Task: estimate the HSE06@PBE result for Al3P2As (space group P3m1).
Answer: calculated E_gap 2.0 eV

Task: estimate the PBEsol result for SrEu3O4 (space group Pm-3m).
Answer: calculated E_gap 0.0 eV

Q: What does HSE06 give for STO (space group R3c)?
A: The calculated E_gap is 3.6 eV.
Experimentally, SrTiO3 (Pm-3m) has a band gap of 3.2 eV (298 K).

Q: What does PBE give for the indium gallium aluminum nitride InGaAlN3 (space group P3m1) (under biaxial strain of -0.8% in the (0001) plane)?
A: The calculated E_gap is 0.7 eV.

Q: What does PBEsol give for CuRhO2 (space group R-3m) (on the lattice of NaRhO2)?
A: The calculated E_gap is 0.2 eV.
In experiments on CuRhO2 (R-3m), the optical gap is 1.9 eV (roughly, at an unstated temperature, by diffuse reflectance, on a powder).

Q: What does HSE06@PBE give for the (100) face of SrCdSbF (space group P4/nmm) (8.9 Å thick layer)?
A: The calculated E_gap is 1.0 eV.

Q: What does r2SCAN give for the Li-Ru-Rh compound LiRu2Rh (space group P3m1)?
A: The calculated E_gap is 0.0 eV.

Q: What does HSE06 give for the potassium magnesium indium antimonide KMgInSb2 (space group P3m1)?
A: The calculated E_gap is 0.2 eV.

Q: What does r2SCAN give for cubic perovskite BTO?
A: The calculated E_gap is 2.2 eV.
In the lab, it shows a band gap of 3.41 eV (thermal gap from high-temperature equilibrium conductivity (above 600 C), conductivity minimum vs PO2).

Q: What does PBEsol give for zinc-blende InP (space group F-43m) (-1% biaxial strain in the (111) plane)?
A: The calculated E_gap is 0.6 eV.
In the lab, unstrained InP (F-43m) shows a band gap of 1.34 eV (298 K).

Task: estimate the HSE06 result for wurtzite aluminum nitride (space group P63mc) (8 GPa).
Answer: calculated E_gap 5.9 eV
When AlN (2H, P63mc) at ambient pressure is measured, the band gap is 6.2 eV (300 K).

Q: What does HSE06 give for CaBe2P2 (space group P-3m1)?
A: The calculated E_gap is 1.4 eV.